Computed values

Hf2Ti4Ga3C3 (space group C2/c); r2SCAN; energy above the hull (EAH) 0.0 meV/atom; cohesive energy per atom 6.09 eV per atom; electronic DOS g(E_F) 0.38 per eV per atom; bare Sommerfeld coefficient 10.7 mJ/(mol K²); ρ 7.70 g/cc; SOC-corrected formation energy -0.859 eV per atom
Mn2Ti (space group P63/mmc); r2SCAN; phonon entropy at 50 K 3.0 J/(mol K); phonon entropy at 100 K 18.6 J/(mol K); phonon entropy at 200 K 53.7 J/(mol K); phonon entropy at 298 K 79.8 J/(mol K); phonon entropy at 600 K 129.6 J/(mol K); phonon entropy at 1000 K 167.4 J/(mol K)
GeMnTe4Tl2 (space group I-42m); r2SCAN+rVV10; phonon entropy at 50 K 107.2 J/(mol K); phonon entropy at 100 K 208.0 J/(mol K); phonon entropy at 200 K 332.0 J/(mol K); phonon entropy at 298 K 408.8 J/(mol K); phonon entropy at 600 K 546.4 J/(mol K); phonon entropy at 1000 K 648.0 J/(mol K)
GaHfMgRh (space group F-43m); PBEsol+DMFT; γ_el 5.468 mJ/(mol K²)
Bi2HgO8Pu (space group Cmmm); r2SCAN; energy above the hull (EAH) 86 meV/atom; cohesive energy per atom 4.02 eV per atom; electronic DOS g(E_F) 0.12 per eV per atom; bare Sommerfeld coefficient 3.5 mJ/(mol K²); ρ 9.04 g/cc; SOC-corrected formation energy -1.401 eV per atom
Ag8BrCl48Cs16In7 (space group I4/mmm); a learned potential, harmonic, on a structure that the potential relaxed and DFT didn't; first phononic band gap edge ratio from a machine-learned interatomic potential (upper/lower, 1 when there is no gap) 1.1; vibrational zero-point energy calculated with a machine learning force field 21.8 meV/atom; MLIP vibrational entropy S_vib at 298 K 3608 J/(mol K)
Ni55Ir18Ta9P18 glass; r2SCAN (remark: a learned potential made the glass); vibrational entropy at 300 K 3.79 k_B per atom; phonon zero-point energy 36.5 meV/atom
Ag2F4Pd (space group I4/mmm); r2SCAN; heat capacity at constant volume (50 K) 63.7 J/(mol K); heat capacity at constant volume (100 K) 105.0 J/(mol K); heat capacity at constant volume (200 K) 142.1 J/(mol K); heat capacity at constant volume (298 K) 156.8 J/(mol K); heat capacity at constant volume (600 K) 169.4 J/(mol K); heat capacity at constant volume (1000 K) 172.9 J/(mol K)
Au4Al alloyed with Ni at 8 of 16 Au positions; r2SCAN (remark: it fails the test of stability); relative volume change upon formation from the pure elements -3.59 %; formation enthalpy -0.205 eV/atom; formation energy relative to competing phases 0.10 eV/atom
Au3CoLa4 (space group P4/mmm); r2SCAN; energy above the hull (EAH) 85 meV/atom; cohesive energy per atom 4.45 eV per atom; electronic DOS g(E_F) 0.83 per eV per atom; bare Sommerfeld coefficient 15.68 mJ/(mol K²); ρ 9.66 g/cc; SOC-corrected formation energy -0.621 eV per atom
Nb3Co3Ir2 (space group Pmmm); r2SCAN; energy above the hull (EAH) 81 meV/atom; cohesive energy per atom 6.23 eV per atom; electronic DOS g(E_F) 0.67 per eV per atom; bare Sommerfeld coefficient 12.64 mJ/(mol K²); ρ 12.31 g/cc; SOC-corrected formation energy -0.265 eV per atom
AsNa2S2 (space group C2/m); r2SCAN; energy above the hull (EAH) 76 meV/atom; cohesive energy per atom 3.06 eV per atom; electronic DOS g(E_F) 0.05 per eV per atom; bare Sommerfeld coefficient 0.65 mJ/(mol K²); ρ 2.55 g/cc
CaO4Pd3 (space group Pm-3n); r2SCAN; energy above the hull (EAH) 0.0 meV/atom; cohesive energy per atom 4.57 eV per atom; electronic DOS g(E_F) 0.13 per eV per atom; bare Sommerfeld coefficient 2.40 mJ/(mol K²); ρ 7.35 g/cc
ordered SnAs0.75P0.25 (space group P4/mmm); r2SCAN; energy above the hull (EAH) 37 meV/atom; cohesive energy per atom 3.16 eV per atom; electronic DOS g(E_F) 0.34 per eV per atom; bare Sommerfeld coefficient 1.58 mJ/(mol K²); ρ 6.53 g/cc; SOC-corrected formation energy -0.028 eV per atom
Ti2AgPtGa2 (space group P-6m2); PBEsol+DMFT; γ_el 15.414 mJ/(mol K²)
Hf2PdPt5 (space group Pbam); r2SCAN; energy above the hull (EAH) 2 meV/atom; cohesive energy per atom 6.77 eV per atom; electronic DOS g(E_F) 0.06 per eV per atom; bare Sommerfeld coefficient 1.12 mJ/(mol K²); ρ 18.63 g/cc; SOC-corrected formation energy -1.091 eV per atom
Co3Pt2Ga8 (space group Cmmm); r2SCAN; energy above the hull (EAH) 44 meV/atom; cohesive energy per atom 4.06 eV per atom; electronic DOS g(E_F) 0.29 per eV per atom; bare Sommerfeld coefficient 9.0 mJ/(mol K²); ρ 9.65 g/cc; SOC-corrected formation energy -0.344 eV per atom
Cs2ErF6Na (space group Fm-3m); r2SCAN; heat capacity at constant volume (50 K) 83 J/(mol K); heat capacity at constant volume (100 K) 153 J/(mol K); heat capacity at constant volume (200 K) 209 J/(mol K); heat capacity at constant volume (298 K) 229 J/(mol K); heat capacity at constant volume (600 K) 244 J/(mol K); heat capacity at constant volume (1000 K) 247 J/(mol K)
Ni5GaAs (space group P4/mmm); PBEsol+DMFT; γ_el 3.507 mJ/(mol K²)
ZrVFe3Co (space group R3m), on the lattice of ZrNbFe3Co; PBEsol+DMFT; γ_el 45.456 mJ/(mol K²)
FeS6Ti3 (space group R-3); PBEsol+DMFT; γ_el 26.13 mJ/(mol K²); vs lab value: Fe0.3333TiS2 (alloy): Sommerfeld coefficient 30 mJ/(mol K²)
PtS2 (space group R-3m); r2SCAN+rVV10; phonon entropy at 50 K 7.2 J/(mol K); phonon entropy at 100 K 21.0 J/(mol K); phonon entropy at 200 K 51.3 J/(mol K); phonon entropy at 298 K 75.6 J/(mol K); phonon entropy at 600 K 124.2 J/(mol K); phonon entropy at 1000 K 161.7 J/(mol K); vs lab value: PtS2 (P-3m1): standard entropy 74.7 J/(mol K) (298.15 K, evaluated compilation)
OTiZr3 (space group Pm-3m); PBEsol+DMFT; γ_el 11.160 mJ/(mol K²)
Li2ZrF6 (space group P-31m); r2SCAN; phonon entropy at 50 K 9.9 J/(mol K); phonon entropy at 100 K 44.1 J/(mol K); phonon entropy at 200 K 126.0 J/(mol K); phonon entropy at 298 K 194.4 J/(mol K); phonon entropy at 600 K 335.7 J/(mol K); phonon entropy at 1000 K 446.4 J/(mol K)
Ga2O5P (space group P-1); r2SCAN; phonon entropy at 50 K 7.2 J/(mol K); phonon entropy at 100 K 30.4 J/(mol K); phonon entropy at 200 K 83.2 J/(mol K); phonon entropy at 298 K 131.2 J/(mol K); phonon entropy at 600 K 241.6 J/(mol K); phonon entropy at 1000 K 335.2 J/(mol K)
Au2HfAl (space group Fm-3m); r2SCAN; energy above the hull (EAH) 49 meV/atom; cohesive energy per atom 4.72 eV per atom; electronic DOS g(E_F) 0.26 per eV per atom; bare Sommerfeld coefficient 2.44 mJ/(mol K²); ρ 14.02 g/cc; SOC-corrected formation energy -0.551 eV per atom
ordered Hf0.5Ti0.5N (space group P63/mmc); r2SCAN; energy above the hull (EAH) 51 meV/atom; cohesive energy per atom 7.03 eV per atom; electronic DOS g(E_F) 0.03 per eV per atom; bare Sommerfeld coefficient 0.16 mJ/(mol K²); ρ 9.88 g/cc; SOC-corrected formation energy -1.878 eV per atom
Mg2Cu3Ga2 (space group C2/m); r2SCAN; energy above the hull (EAH) 80 meV/atom; cohesive energy per atom 3.11 eV per atom; electronic DOS g(E_F) 0.23 per eV per atom; bare Sommerfeld coefficient 3.85 mJ/(mol K²); ρ 5.85 g/cc
PdAgAuIn (space group F-43m); r2SCAN; energy above the hull (EAH) 41 meV/atom; cohesive energy per atom 3.48 eV per atom; electronic DOS g(E_F) 0.31 per eV per atom; bare Sommerfeld coefficient 2.88 mJ/(mol K²); ρ 12.52 g/cc; SOC-corrected formation energy -0.285 eV per atom
AgCo2Pd (space group P21/m); PBEsol+DMFT; γ_el 100.32 mJ/(mol K²)
LaOSe (space group Cmce); r2SCAN; heat capacity at constant volume (50 K) 21.3 J/(mol K); heat capacity at constant volume (100 K) 42.6 J/(mol K); heat capacity at constant volume (200 K) 61.5 J/(mol K); heat capacity at constant volume (298 K) 67.8 J/(mol K); heat capacity at constant volume (600 K) 72.9 J/(mol K); heat capacity at constant volume (1000 K) 74.1 J/(mol K)
Sb6Sc5Y (space group C2/m); r2SCAN+rVV10; energy above the hull (EAH) 9 meV/atom; cohesive energy per atom 4.68 eV per atom; electronic DOS g(E_F) 0.14 per eV per atom; bare Sommerfeld coefficient 4.0 mJ/(mol K²); ρ 5.58 g/cc; SOC-corrected formation energy -1.168 eV per atom